DFT results

C18H12P4 (P-1) was studied in r2SCAN0, where its computed bandgap equals 2.12 eV.
Within r2SCAN, a film with its surfaces parallel to the (001) planes of ScHfNi (around 8 Å in thickness, indices relative to the ordered structure's axes) is found to have a WF of 3.04 eV.
Within r2SCAN, Pd2Ag3Au2 (C2/m) is found to have an unscreened Drude plasma energy of 6.07 eV, a lowest of the three principal unscreened plasma energies of 5.29 eV, a plasmonic figure of merit −ε′/ε″ at 633 nm of 0.54, a fraction of incident sunlight absorbed by an opaque specimen of 33 %, a T_vis of a 10 nm film of 33 % and a hyperbolic window width of 0.00 eV.
HgBe4SeTe4 (Cm) (at 4.5 GPa) was studied in r2SCAN, where its mean atomic volume equals 22.1 A^3/atom.
Within r2SCAN with spin–orbit coupling, Ag2Cr2O7 (P-1) (remark: The undoped crystal's own electrons and holes change the coefficient by 10 μV/K or more up to 10¹⁸ per cm³ at 900 K, and the second set's often at heavier doping and lower temperature too. Those values hang on the gap, and on giving electrons and holes the same relaxation time. r2SCAN usually makes a gap too narrow. HSE06 gives these bands a gap of 2.42 eV) is found to have an intrinsic Seebeck coefficient at 900 K with DOS scattering of 223 μV K⁻¹.
kesterite Ag2ZnSnS4 (temperature: 300) was studied in PBEsol, where its c-axis lattice thermal conductivity at 300 K (BTE, PBEsol) equals 1.15 W/m·K.
Lu3AlO6 (Cmc21) was studied in r2SCAN, where its mean atomic volume equals 12.3 A^3/atom.
amorphous Sc0.6Y0.4O1.5 on GaN was studied in r2SCAN with hybrid band edges (remark: a learned potential made the glass; this method failed a lab check: barrier for electrons), where its conduction band offset (barrier for electrons) equals 1.494 eV.
Y4GePTe2 (P2/m) was studied in r2SCAN+rVV10, where its 4d-projected local density of states at the Fermi level per eV per yttrium atom equals 0.45, its 4s-projected local density of states at the Fermi level per eV per germanium atom equals 0.002, its 4p-projected local density of states at the Fermi level per eV per germanium atom equals 0.086, its 3p-projected local density of states at the Fermi level per eV per phosphorus atom equals 0.046, its 5s-projected local density of states at the Fermi level per eV per tellurium atom equals 0.002 and its 5p-projected local density of states at the Fermi level per eV per tellurium atom equals 0.065.
Within r2SCAN, ThCoBi (F-43m) is found to have an E_f of -0.44 eV atom⁻¹.
Within r2SCAN, BaSrMgAs2 (Cmc21) (P = 0.5 GPa) is found to have a lowest zone-center optical phonon frequency (negative if imaginary) of 63.96 cm⁻¹, a mean electronic dielectric constant ε∞ of 7.746 and a directionally averaged long-wavelength refractive index of 2.783.
LaScIr2Al (I-4m2) was studied in r2SCAN, where its Fermi-level density of states equals 0.61 per eV per atom.
Ga substituting for Si in Co3Si (I4/mmm) (1 in 8) was studied in PBEsol+DMFT, where its long-time d-shell moment in the paramagnet (maximum over sites) equals 0.556 μ_B and its max. instantaneous d moment equals 1.506 μ_B.
Sr2Ac3PaN6 (C2/m) was studied in r2SCAN, where its Pa 5f orbital occupancy per atom equals 1.5, its barycentre of the filled part of the Pa 5f band referenced to the valence band edge Ev equals -1.08 eV, its N 2p orbital occupancy per atom equals 4.1 and its barycentre of the filled part of the N 2p band referenced to the valence band edge Ev equals -1.38 eV.
Within r2SCAN, CaAg2F8 (I422) is found to have a maximum longitudinal piezoelectric stress coefficient of 0.00 C/m², a maximum longitudinal piezoelectric strain constant of 0.0 pC/N, a maximum shear piezoelectric response d_shear of 1.7 pC/N, a hydrostatic piezoelectric strain coefficient (magnitude) of 0.0 pC/N, a highest longitudinal piezoelectric coefficient g of 0.0 mV m/N and a maximum k_t² of 0.0 %.
an orthorhombic ZrGe2(010)/orthorhombic ScGe2(010) junction, coincidence cell 2 was studied in r2SCAN+rVV10, where its separation work equals 3.76 J/m2, its minimum atom–atom distance between film and substrate equals 2.91 Å and its contact potential difference equals -1.47 eV.
GaN covered by Si0.8Zr0.2O1.45N0.36 was studied in r2SCAN with hybrid band edges (remark: a learned potential made the glass), where its valence band offset (barrier for holes) equals 0.565 eV.
Within WC+SOC, Ag3Cu (P4/mmm) is found to have an electronic DOS in a window of about ±0.2 eV centered on the Fermi energy of 0.274 states/eV per atom and an average Fermi velocity of 11.51 10⁵ m/s.
Within r2SCAN, SmCrS3 (Pnma) is found to have a modulus of elasticity in shear of 56.0 GPa, a modulus of elasticity of 141 GPa, a Poisson's ratio σ of 0.25, a volumetric mass density of 5.29 g cm⁻³, a hydrostatic bulk modulus of 94.6 GPa and a universal elastic anisotropy index of 0.42.
Within PBEsol, Ta3VPt4 (I4/mmm) is found to have a bulk modulus B of 270 GPa.
Within HSE06, LaNi2P2 (I4/mmm) (at 7.5 GPa) is found to have a computed bandgap of 0.00 eV. In experiments on LaNi2P2 (I4/mmm) at ambient pressure, the band gap is 0 eV (metallic, no gap).
TlPN2 (I-42d) was studied in r2SCAN, where its net magnetization equals 0.00 μB per atom.
Electron carriers in fluorite CdF2 was studied in r2SCAN with spin–orbit coupling, where its absolute Seebeck coefficient S(T = 300 K) at doping level N = 1e+18 cm⁻³ equals -378 μV K⁻¹, its absolute Seebeck coefficient S(T = 300 K) at doping level N = 1e+19 cm⁻³ equals -189 μV K⁻¹ and its absolute Seebeck coefficient S(T = 300 K) at doping level N = 1e+20 cm⁻³ equals -56 μV K⁻¹.
Electron carriers in T2-MgAl2C2 (P-3m1) was studied in HSE06 with spin–orbit coupling, where its (PF/τ)_max (300 K) equals 16 ×10¹⁰ W/(m K² s), its (PF/τ)_max (600 K) equals 44 ×10¹⁰ W/(m K² s) and its (PF/τ)_max (900 K) equals 78 ×10¹⁰ W/(m K² s).
Within r2SCAN, Lu(SeO3)F (P-1) is found to have a computed bandgap of 4.59 eV.
Ba3InS4Cl (I4/mcm) was studied in r2SCAN, where its E_f equals -2.09 eV atom⁻¹.
Within rVV10, h-BN (P63/mmc) (+4.5% [11-20]/[1-100] shear strain) is found to have a lowest zone-center optical phonon frequency (negative if imaginary) of 46.80 cm⁻¹.
Al substituting for Ge (Al_Ge) in zinc-blende Ge0.5Si0.5 was studied in DD-RSH-CAM, where its acceptor level (0/1−) above Ev equals 0.03 eV and its acceptor level (0/1−) below Ec equals 0.97 eV.
Gd2GeAt2 (P-3m1) was studied in r2SCAN+rVV10, where its effective mass of electrons equals 0.38 m_e.
Cs3AuGe4 (Pmmn) (-0.5% uniaxial strain along [010]) was studied in PBEsol, where its effective mass of electrons equals 0.91 m_e.
NbFe4 (I4/mmm) was studied in PBEsol, where its transverse wave speed cT in a polycrystalline solid equals 2.920 km/s and its θD from elastic constants equals 423.7 K.
Within r2SCAN+rVV10 with HSE06 band edges, P6/mmm YGa2(10-11) on P4/nmm LaSF(001) (remark: this method failed a lab check: a barrier's change between two metals on one substrate) is found to have an Ec − EF at the interface of -0.23 eV and an EF − Ev at the interface of 2.59 eV.